Formula & Symmetry & Case & measured & Theory & Remark & Result \\
\hline
BiYTe$_3$ & R3m, no. 160 & - & BiYTe3 (Bi2Te2S type, R-3m): density 6.7 g/cm³ (X-ray density) & r2SCAN+rVV10 & - & energy above hull 26 meV/atom; cohesive energy 3.83 eV/atom; density 6.55 g/cm³; formation energy with spin-orbit coupling -0.911 eV/atom \\
a-Ge$_{14}$Te$_{46}$Se$_{40}$ (at.%) & - & - & - & r2SCAN+rVV10 & a learned potential made the glass & harmonic heat capacity (100 K) 0.190 J/(g K); harmonic heat capacity (150 K) 0.216 J/(g K); harmonic heat capacity (200 K) 0.229 J/(g K); harmonic heat capacity (250 K) 0.235 J/(g K); harmonic heat capacity (300 K) 0.239 J/(g K); harmonic heat capacity (400 K) 0.243 J/(g K) \\
Hf$_5$S$_8$ & R$\bar{3}$m, no. 166 & - & - & r2SCAN meta-GGA & - & states at the Fermi level 0.31 per eV per atom \\
SnIn$_2$Ag$_8$ & C2/m, no. 12 & (001) facet, d$_{slab}$ = 12.7 Å & - & DFT-LDA & - & density of states within about 0.2 eV of the Fermi level 0.347 states/eV per atom \\
C8H10Br2 & C2/c & - & - & r2SCAN+rVV10 & - & field gradient Vzz (Br) 69.1 ×10²¹ V/m²; field gradient's asymmetry (Br) 0.10; quadrupole coupling size (Br) 516 MHz; highest NQR line (Br) 258 MHz \\
monoclinic Ti$_2$La$_2$O$_7$ & - & O$_{i}$ defect & - & HSE06 hybrid DFT & - & transition level above valence band (0/-2) 2.63 eV; transition level below conduction band (0/-2) 1.94 eV \\
orthorhombic Sr$_3$Sn$_2$O$_7$(100) with a cubic KMgF$_3$(100) overlayer & - & - & - & r2SCAN+rVV10 & - & work of separation 2.05 J/m²; shortest distance across 1.95 Å; interface dipole 0.336 eV \\
Cr$_4$W$_5$ & I4/mmm, no. 139 & - & - & SCAN & - & density of states within about 0.2 eV of the Fermi level 0.491 states/eV per atom \\
Ag$_2$Ba$_3$Li$_5$ & P4/mbm, no. 127 & - & - & r2SCAN meta-GGA & - & magnetic moment 0.0 μB/atom \\
ordered Hf$_{0.25}$Ti$_{0.75}$C & Pm$\bar{3}$m, no. 221 & - & - & r2SCAN meta-GGA & - & shear modulus 190 GPa; Young's modulus 455 GPa; Poisson ratio 0.20; density 7.12 g/cm³; hydrostatic bulk modulus 253 GPa; universal anisotropy index 0.01 \\
ZrAuIn & P63/mmc & - & - & BLYP & - & density of states within about 0.2 eV of the Fermi level 0.380 states/eV per atom \\
cubic GaN(110) with a cubic CdSe(110) overlayer & - & - & - & r2SCAN+rVV10 & - & work of separation 1.12 J/m²; shortest distance across 2.23 Å; interface dipole -0.00291 eV \\
Nb2Ni3Al & P63/mmc & - & - & r2SCAN meta-GGA & - & states at the Fermi level 0.94 per eV per atom \\
WHfCaO$_6$ & P$\bar{3}$1c, no. 163 & at 300 kelvin & - & r2SCAN meta-GGA & - & lattice thermal conductivity 4.4 W/(m K); isotopically pure lattice thermal conductivity 4.4 W/(m K); lattice thermal conductivity in 100 nm grains 3.2 W/(m K); lattice thermal diffusivity 1.9 mm²/s; isochoric heat capacity 2.34 MJ/(m³ K); heat capacity weighted anharmonic linewidth percent of frequency 2.7 \\
VGaIn$_2$O$_6$ & R3, no. 146 & at 300 kelvin & - & r2SCAN+U & - & frequency below which heat is carried in 100 nm grains (50%) 86 cm-1; frequency below which heat is carried in 100 nm grains (90%) 205 cm-1 \\
SiO$_2$ & I$\bar{4}$2d, no. 122 & - & SiO2 (P3221): volume 12.55 Å³/atom (diffraction) & r2SCAN meta-GGA & - & volume 15 Å³/atom \\